{"compound": "CrPTeS3", "space_group": "C2/m", "method": "r²SCAN+rVV10", "E_exf per unit area [meV/Å²]": 15.8, "E_exf [meV/atom]": 59, "monolayer ionization energy [eV]": 6.23}
{"compound": "A15 Nb3Te", "method": "DFT-PBEsol", "modulus of rigidity [GPa]": 95, "E-modulus [GPa]": 243}
{"compound": "amorphous Al75W25", "method": "DFT-r2SCAN", "remark": "a learned potential made the glass; some cells are partly ordered", "specific mass [g cm⁻³]": 6.89}
{"compound": "aluminium antimonide (AlSb)", "space_group": "P4_2/mnm", "method": "DFT (LDA)", "atomic volume [Å³ per atom]": 29.9, "lab value": "AlSb (F-43m): volume 28.86 Å³/atom (diffraction)"}